Pt₆RuTa₂ in C2/m
functional: DFT (r2SCAN)
mean Bader atomic volume of tantalum: 11.8 Å³
mean Bader atomic volume of ruthenium: 14.2 Å³
mean Bader atomic volume of platinum: 16.9 Å³

Y3ZrS6 in R-3
functional: hybrid DFT (HSE06)
maximum magnitude of the atomic-sphere moment μ(Zr): 0.49 μ_B

Ti₂PtBa₄O₁₀ in Cmce
functional: hybrid DFT (HSE06)
high-frequency dielectric constant ε∞: 4.29
refractive index (RI): 2.07
birefringence Δn: 0.074
reflectance R (hν < Eg): 0.122
high-frequency polarizability α∞: 31.8 Å³ per formula unit

AgSr₄Ba in P2₁/m
functional: DFT (r2SCAN)
E_coh: 2.05 eV per atom
ρ_calc: 3.21 g/cm³

Sn₂O₅S in P-42₁c, H interstitial defect (Hᵢ), under the most favorable growth conditions for the defect
functional: r2SCAN with HSE06 band edges
energy of defect formation with the Fermi level at the gap centre: 1.72 eV

non-crystalline Ta₂O₅-Nb₂O₅-ZrO₂ (molar ratio 60:13.9:26.1)
functional: r2SCAN+rVV10
remark: a learned potential made the glass
volumetric mass density: 6.753 g/cm³
modulus of elasticity in tension: 93.9 GPa
average coordination number of the cations: 5.81
bond length averaged over all bonds: 1.989 Å
formation energy per atom: -3.08 eV per atom

NbSe2 in Fmm2
functional: DFT (LDA)
density of states within about 0.2 eV of the Fermi energy: 0.916 states/eV per atom
Fermi velocity averaged over the Fermi surface: 2.516 10⁵ m/s

AlTh in Cmcm
functional: DFT (r2SCAN)
mean Bader atomic volume of thorium: 29.2 Å³
mean Bader atomic volume of aluminum: 24.9 Å³

AuBaGe₂ in Cmcm
functional: DFT (r2SCAN)
barium electric field gradient (Vzz): 2.54 ×10²¹ V/m²
EFG asymmetry (Ba): 0.68
unsigned quadrupole coupling constant (QCC) of Ba: 14.5 MHz
highest ν_NQR(Ba): 7.78 MHz

Al₂Ni₃PdZr₂ in P3m1, Ge at the Al position (Ge(Al)) (next to 3 Ni and 3 Pd), substituted fraction x = 1/8
functional: DFT (PBEsol)
substitution energy E_sub: -0.05 eV

AgAsO₃ in R-3
functional: DFT (r2SCAN)
formation enthalpy: -0.99 eV per atom

CrTiAs in P-62m
functional: r2SCAN + SOC
mL(Ti) with spins along the c direction: -0.007 μ_B
Ti orbital moment for magnetization along the a axis: -0.009 μ_B

Sn₂Ca₃O₇ in Cmc2₁
functional: DFT (r2SCAN)
ρ_calc: 4.99 g/cm³
decomposition energy ΔEd (compound minus competing phases): 25 meV/atom
E_coh: 5.33 eV per atom

RhNiF₆ in P-31c
functional: DFT (PBEsol)
magnetization M: 0.37 μB per atom

Rh₂Y₅O₁₂ in C2/m
functional: DFT (r2SCAN)
μ0M: 0.14 T
DOS spin polarization at EF: -100 %

omega-Fe in P6/mmm
functional: DFT (r2SCAN)
volume per atom: 12.3 Å^3/atom
expt.: Fe (Im-3m): volume = 11.73 Å³/atom (diffraction)